Calculated properties

crystal, symmetry, functional, volume per atom [Å³/atom], lab value
As2 Ga3 In1 P1 Sb1, Pm, PET-MAD-S 1.6 (machine-learned potential), 25.1, -
Al1 Mo1, Pmma, r²SCAN, 15.2, -
Pb2 Pt1, Fm-3m, r²SCAN, 25.7, -
Al8 N1 P7, P-4m2, GGA-PBEsol, 18.8, -
AgAlSe2 (silver aluminum selenide), P-4m2, GGA-PBEsol, 24.0, AgAlSe2 (I-42d): volume = 23.83 Å³/atom (diffraction)
B8 Cd12 Ge17 O58, P-4, B3LYP, 11.5, "volume = 11.02 Å³/atom (293 K, diffraction)"
K3DyAs2S8, C2/c, HSE06+D3, 25.5, -
Al1 Ca3 O1, Pm-3m, r²SCAN+rVV10, 22.4, -